GaSb/In0.75Ga0.25As, (001) orientation, at the in-plane lattice constant of Al0.3125Ga0.6875Sb / HSE06+SOC / electron barrier from the first layer into the second: -0.858 eV / hole barrier from the first layer into the second: 0.460 eV / calculated first layer's gap: 0.557 eV / calculated second layer's gap: 0.159 eV
Sr3Cr2HfO9 (space group C2) / r2SCAN+U / bulk over shear modulus: 1.61 / longitudinal sound speed: 7.15 km/s / transverse sound speed: 4.17 km/s / mean sound speed: 4.62 km/s / Debye temperature: 601 K / minimum lattice thermal conductivity: 1.6 W/(m K)
PaSn4 (space group I4/m) / r2SCAN / density: 9.14 g/cm³ / energy above competing phases: 146 meV/atom / cohesive energy: 3.96 eV/atom / states at Fermi level: 0.91 per eV per atom
CdSe/Zn0.4375Cd0.5625Se on ZnTe(001) / HSE06+SOC / electron barrier from the first layer into the second: 0.226 eV / hole barrier from the first layer into the second: -0.0755 eV / calculated first layer's gap: 1.38 eV / calculated second layer's gap: 1.53 eV
La3Ir2In3 (space group P-62m) / r2SCAN / formation energy: -0.68 eV per atom
Ga2Sb2Se3Te3 (space group Imm2) / PBEsol / formation energy: -0.12 eV per atom
SrMo3O6(PO4)2 (space group P21/m) / r2SCAN+U / energy above hull: 1 meV/atom / density: 4.15 g/cm³
BiGaTeO6 (space group P312), mobile electrons / HSE06+SOC / Seebeck coefficient at 300 K (doping 1e+18 per cm³): -441 μV/K / Seebeck coefficient at 300 K (doping 1e+19 per cm³): -250 μV/K / Seebeck coefficient at 300 K (doping 1e+20 per cm³): -106 μV/K / Seebeck coefficient at 300 K (doping 1e+21 per cm³): -35 μV/K
Zr2TiNi2Pd2As4 (space group Pm), electrons / HSE06+SOC / Seebeck coefficient at 600 K (doping 1e+18 per cm³): 2 μV/K / Seebeck coefficient at 600 K (doping 1e+19 per cm³): 1 μV/K / Seebeck coefficient at 600 K (doping 1e+20 per cm³): -8 μV/K / Seebeck coefficient at 600 K (doping 1e+21 per cm³): -59 μV/K
Ba2MgAg3Ga4 (space group P-4m2) / r2SCAN / permittivity at 633 nm (ε1): -11 / permittivity at 633 nm (ε2): 12
GdPd2Ga3 (space group P6/mmm) / HSE06 / formation energy: -0.88 eV per atom
Co2O(CO3)2 (space group C2) / r2SCAN+U shifted to the HSE06 gap / refractive index at long wavelengths: 1.71 / electronic permittivity: 2.93 / refractive index at 589 nm: 1.79 / birefringence at long wavelengths: 0.157 / birefringence at 589 nm: 0.213 / Abbe number: 10
Cu2Au4O3 (space group P-4m2) / r2SCAN / density: 12.98 g/cm³ / energy above competing phases: 118 meV/atom / cohesive energy: 3.60 eV/atom / states at Fermi level: 0.28 per eV per atom
Fe2Co2PtNi (space group P6mm), 1 + 1 superlattice / PET-OMat-S (machine-learned potential) / shear modulus (Hill average): 69.10 GPa / Young's modulus (Hill average): 177.5 GPa / highest zone-centre vibration of the computed cell: 275.8 cm⁻¹ / Poisson's ratio (Hill average): 0.285 / longitudinal speed of sound in a polycrystal: 4.557 km/s / transverse speed of sound in a polycrystal: 2.500 km/s
Mn22GeC6 (space group P-1) / r2SCAN / volume: 10.8 Å³ per atom
AgPdZr2F11 (space group C2/m) / r2SCAN / formation energy: -3.13 eV per atom
In2Te5(I) (space group Cc) / r2SCAN+rVV10 and r2SCAN / elastic constant (C11): 48.7 GPa / elastic constant (C12): 13.6 GPa / elastic constant (C13): 11.2 GPa / elastic constant (C22): 32.2 GPa / elastic constant (C23): 9.1 GPa / elastic constant (C33): 28.2 GPa
Bi3As2Se2 (space group P-1) / LDA / calculated band gap: 0.00 eV
ZnB4P4 (space group R-3m) / r2SCAN / volume: 12.7 Å³ per atom
Mg2RhAu (space group Fm-3m) / r2SCAN / mean Bader charge (Mg): 1.61 e / mean Bader charge (Rh): -1.44 e / mean Bader charge (Au): -1.77 e
F-43m CuI(110) on F-43m CdSe(110) / r2SCAN+rVV10 with dielectric-dependent hybrid r2SCAN band edges (remark: not checked against measurements) / valence offset (film less substrate): 0.80 eV / conduction offset (film less substrate): 1.98 eV
1T-HfS2 (space group P-3m1), inner-shell 2p electrons of S atoms, reference: 2H-TaS2, in space group 194 / r2SCAN / binding energy from the valence band top: 160.61 eV / binding energy shift: -0.20 eV / initial state part of the shift: -0.82 eV / screening part of the shift: 0.62 eV
W4Ru5Ag (space group C2/m) / r2SCAN / mean distance from the W site to its first shell of neighbours: 2.833 Å
C10H11NO2 (space group P-1) / r2SCAN+rVV10 / volume: 8.5 Å³ per atom [observed: volume = 9.07 Å³/atom (120 K, diffraction)]